crystal; symmetry; system; lab value; functional; V/N [Å³ per atom]
CsAu; Pm-3m; +1.2% biaxial strain in the (110) plane; unstrained CsAu (Pm-3m): volume = 38.71 Å³/atom (diffraction); RPBE+D3; 47.2
rock-salt HfC; Fm-3m; -0.5% biaxial strain in the (110) plane; -; DFT-PBEsol; 12.1
NiWMoAl; F-43m; -; -; DFT (r2SCAN); 14.3
ZnTe; -; at 2 GPa; ZnTe (F-43m) at ambient pressure: volume = 28.08 Å³/atom (diffraction); LAK; 29.1
Cu; -; -; volume = 11.58 Å³/atom (diffraction); DFT (LDA); 10.9
AlB2-type HfB2; P6/mmm; -; volume = 9.90 Å³/atom (diffraction); DFT-PBE; 10.0
Mg2ZnO3; I4/mmm; -; -; hybrid DFT (HSE06); 9.4
HfTiN2; P4/nmm; 2 + 2 superlattice; -; DFT-PBEsol; 10.5
Nb2PTe2; R-3m; -; -; r²SCAN+rVV10; 23.0
rock-salt InSe; -; -; -; DFT-PBEsol; 24.5
Ga2InN3; P-3m1; -; -; PET-OMat-S (machine-learned potential); 10.9
B2 YbZn; -; -; volume = 23.90 Å³/atom (diffraction); DFT (r2SCAN); 22.3
Mo2CSi; Pmm2; -; -; DFT-PBE; 13.0
BaMnO4; I4_1/amd; -; BaMnO4 (Pnma): volume = 15.10 Å³/atom (diffraction); DFT-PBE; 18.0
LuCu5S4; P-1; no spin; -; DFT-PBE; 16.9
ZrRh; Pnma; -; volume = 19.66 Å³/atom (diffraction); DFT (r2SCAN); 18.1